* WNb [Cmme]: r2SCAN V/N 16.8 Å^3/atom
* trigonal Ba3SrRe2O9 [P-3m1]: r2SCAN V/N 14.8 Å^3/atom
* tetragonal CuSc2ZrO [P4/mmm]: HSE06 V/N 16.4 Å^3/atom
* GdLuHg2 [P4/mmm]: r2SCAN V/N 24.8 Å^3/atom
* hexagonal ScAgGa [P-6m2]: MACE-MPA-0 (machine-learned potential) V/N 18.8 Å^3/atom
* hexagonal HfZrBiP [P-6m2]: r2SCAN V/N 21.6 Å^3/atom
* indium nitride (InN), spin-unpolarized: r2SCAN V/N 15.6 Å^3/atom; vs lab value: InN (P63mc): volume 15.39 Å³/atom (diffraction)
* rhombohedral ordered In0.8Ga0.2P0.8Sb0.2 [R3m]: LDA V/N 25.4 Å^3/atom
* monoclinic Na2Cu2PuTe4 [C2/m]: r2SCAN+rVV10 V/N 26.8 Å^3/atom
* AuPb2Sn [I-42m]: r2SCAN+rVV10 V/N 25.9 Å^3/atom
* tetragonal ordered Ti3Sc0.5In0.5N [P4/mmm]: PBEsol V/N 14.6 Å^3/atom
* monoclinic aluminum niobate (AlNbO4) [P2/c]: HSE06 V/N 10.0 Å^3/atom
* As2S2Se [R3m]: HSE06+D3(BJ) V/N 19.8 Å^3/atom
* α-Zr2N2S: HSE06 V/N 14.4 Å^3/atom; vs lab value: volume 14.43 Å³/atom (diffraction)
* tetragonal BeAg2SnS4 [I-42m]: LDA V/N 19.9 Å^3/atom
* orthorhombic NdPt [Cmcm]: r2SCAN V/N 24.1 Å^3/atom; vs lab value: volume 23.51 Å³/atom (diffraction)